Task: estimate the r2SCAN+U result for Tm2Mn2O7 (Fd-3m) (at 300 K).
Answer: median free path (heat carriers) 42 nm, median speed (heat carriers) 3.5 km/s and median lifetime (heat carriers) 9.8 ps

Task: estimate the r2SCAN with HSE06 band edges result for a substitutional Al impurity at the Pb site (Al_Pb) in octalithium plumbate (R3̄) (remark: further charges may be stable).
Answer: transition level above valence band (0/-1) 1.64 eV and transition level below conduction band (0/-1) 2.44 eV

Task: estimate the r2SCAN+rVV10 result for glycine silver nitrate (P2₁/c).
Answer: electron density of states mass 2.4 m_e, effective density of conduction states at 300 K 9.2e+19 per cm³, distance to the next conduction band 0.00 eV, hole mass 3.2 m_e, hole density of states mass 6.0 m_e and effective density of valence states at 300 K 3.7e+20 per cm³

Q: What does r2SCAN+rVV10 with HSE06 band edges give for Cr(110) on Al2O3(01−12) (corundum structure)?
A: The electron barrier is 3.76 eV.

Q: What does HSEsol give for sulvanite-type copper tantalum telluride?
A: The net magnetic moment is 0.00 μB per atom.

Task: estimate the r2SCAN with HSE06 band edges result for the Pt₂Si/Ga₂AsP(110) metal-semiconductor junction (remark: this method failed a lab check: a barrier's change between two contacts on one III–V crystal; this method failed a lab check: a barrier's change between two nitrides or other such compounds on Si or Ge).
Answer: electron barrier 1.22 eV and hole barrier 0.586 eV

Q: What does r2SCAN+rVV10 give for C₂₀H₂₈S₄ (P1̄)?
A: The nearest neighbours (C–H) is 1.09 Å, the nearest neighbours (C–C) is 1.34 Å and the nearest neighbours (C–S) is 1.74 Å.

Task: estimate the r2SCAN result for CeYPt₂ (Amm2).
Answer: volume 23.0 Å³ per atom

Task: estimate the HSE06+SOC result for free holes in Cu₂ScGaO₄ (P3̄m1).
Answer: Seebeck coefficient at 300 K (doping 1e+18 per cm³) 791 μV/K, Seebeck coefficient at 300 K (doping 1e+19 per cm³) 593 μV/K, Seebeck coefficient at 300 K (doping 1e+20 per cm³) 394 μV/K and Seebeck coefficient at 300 K (doping 1e+21 per cm³) 198 μV/K

Q: What does HSE06 give for the C–Mn complex (C_N–Mn_Ga) in wurtzite gallium nitride (P6₃mc)?
A: The net spin moment (charge +1) is 2 μB, the net spin moment (charge 0) is 3 μB, the net spin moment (charge -1) is 4 μB and the net spin moment (charge -2) is 5 μB.

Q: What does r2SCAN+rVV10 with HSE06 band edges give for a substitutional Na impurity at the Ba site (Na_Ba) in B1 barium telluride (remark: further charges may be stable)?
A: The zero phonon line (electron capture at charge 0) is 2.01 eV, the relaxation energy (electron capture at charge 0) is 0.30 eV, the mean phonon energy (electron capture at charge 0) is 14 meV, the lower bound on the Huang Rhys factor (electron capture at charge 0) is 21.9, the classical barrier to nonradiative capture (electron capture at charge 0) is 2.47 eV and the emission peak if radiative (electron capture at charge 0) is 1.71 eV.

Task: estimate the r2SCAN+U result for Ca₂MnGaO₅ (Ima2).
Answer: bulk over shear modulus 2.25, longitudinal sound speed 7.11 km/s, transverse sound speed 3.76 km/s, mean sound speed 4.20 km/s, Debye temperature 542 K and minimum lattice thermal conductivity 1.5 W/(m K)

Task: estimate the r2SCAN+U+rVV10 shifted to the HSE06 gap result for TlCo₂SbCl₈ (C2/m).
Answer: refractive index at long wavelengths 1.96, electronic permittivity 3.86, refractive index at 589 nm 2.04, birefringence at long wavelengths 0.058, birefringence at 589 nm 0.065 and Abbe number 16

Q: What does r2SCAN give for AgIn₂Ga (Amm2)?
A: The field gradient Vzz (Ag) is 3.68 ×10²¹ V/m², the field gradient's asymmetry (Ag) is 0.37, the field gradient Vzz (Ga) is 3.29 ×10²¹ V/m², the field gradient's asymmetry (Ga) is 0.03, the quadrupole coupling size (Ga) is 13.6 MHz and the highest NQR line (Ga) is 6.81 MHz.

Q: What does r2SCAN+U give for ZnCo₃Fe₈O₁₆ (P4̄m2)?
A: The hole mass (in the ab plane) is 1.4 m_e and the hole mass (along c) is 5.9 m_e.

Task: estimate the r2SCAN+U result for PbCd₂Ni₂O₆ (C2/m).
Answer: nearest neighbours (Ni–O) 2.06 Å, nearest neighbours (Pb–O) 2.14 Å and nearest neighbours (Cd–O) 2.27 Å

Task: estimate the r2SCAN+rVV10 result for cubic ThO₂(111) covered by hexagonal NbSi₂(0001) (remark: this method failed a lab check: work of separation).
Answer: work of separation 1.22 J/m²

Q: What does optPBE-vdW give for KLiTe (P6̄m2)?
A: The volume is 32.3 Å³ per atom.
As measured, KLiTe (P4/nmm) has a volume of 30.12 Å³/atom (diffraction).

Task: estimate the r2SCAN+rVV10 with HSE06 band edges result for F on Te's site in ZnBeTe2 (Pmn21) (site 2a at 0 0.1 0.38).
Answer: zero phonon line (hole capture at charge 0) 1.36 eV, relaxation energy (hole capture at charge 0) 0.97 eV, mean phonon energy (hole capture at charge 0) 16 meV, lower bound on the Huang Rhys factor (hole capture at charge 0) 62.3 and classical barrier to nonradiative capture (hole capture at charge 0) 0.04 eV

Q: What does mBJ give for AgPbCl₃ (Pm)?
A: The mean electron effective mass is 1.07 electron masses.

Q: What does r2SCAN+rVV10 give for TbYAs₂ (P4/mmm) (remark: 4f moments left out)?
A: The net magnetic moment is 0.00 μB per atom.

Task: estimate the r2SCAN+rVV10 result for cubic GeTe(100) covered by tetragonal MoO₂(001), lattice match 2.
Answer: shortest distance across 2.69 Å and interface dipole -0.452 eV

Task: estimate the r2SCAN shifted to the HSE06 gap+SOC result for NaBiMgS₃ (P2₁/m).
Answer: theoretical onset above band gap 0.08 eV, onset of direct absorption at 10 per μm 2.25 eV, direct absorption at 589 nm 5.9 per μm and efficiency of an ideal solar cell 0.5 μm thick by direct absorption 26.3 %

Task: estimate the WC result for AgCu₅ (P4/mmm).
Answer: lowest optical phonon at the zone centre (negative if imaginary) 91.10 cm⁻¹

Q: What does HSE06+SOC give for Tl2ZrS3 (P21/m)?
A: The undoped conductivity over relaxation time (best conducting, 900 K) is 0.0040 ×10¹⁸ per Ω m s, the undoped conductivity over relaxation time (second, 900 K) is 0.0028 ×10¹⁸ per Ω m s and the undoped conductivity over relaxation time (third, 900 K) is 0.0011 ×10¹⁸ per Ω m s.

Task: estimate the PBEsol result for wurtzite lanthanum nitride (temperature: 300).
Answer: lattice thermal conductivity along c at 300 K by the Boltzmann equation in PBEsol 29.61 W/(m K)

Q: What does r2SCAN+SOC give for the (100) surface of SrPdP (I41md) (10.5 Å film)?
A: The density of states within about 0.2 eV of the Fermi level is 0.520 states/eV per atom.

Q: What does r2SCAN give for Y₂CoGe (Amm2)?
A: The reflectance (450 nm) is 47 %, the reflectance (550 nm) is 50 %, the reflectance (633 nm) is 49 % and the reflectance (650 nm) is 50 %.

Q: What does r2SCAN+U give for SrFePuO₆ (P3̄1c)?
A: The formation energy is -2.37 eV per atom.

Task: estimate the PBEsol result for RbTaSe2 (P-6m2).
Answer: elastic constant C13 35.11 GPa, elastic constant C33 122.9 GPa, elastic constant C44 36.87 GPa, Poisson's ratio (Hill average) 0.253, longitudinal speed of sound in a polycrystal 3.905 km/s and transverse speed of sound in a polycrystal 2.245 km/s

Q: What does r2SCAN give for CeNiAl4 (Cmcm)?
A: The field gradient Vzz (Ni) is 1.31 ×10²¹ V/m², the field gradient's asymmetry (Ni) is 0.87, the quadrupole coupling size (Ni) is 5.12 MHz and the highest NQR line (Ni) is 2.86 MHz.

Q: What does r2SCAN give for Ca3LaTl4 (R-3m)?
A: The states at Fermi level with spin-orbit coupling is 0.65 per eV per atom.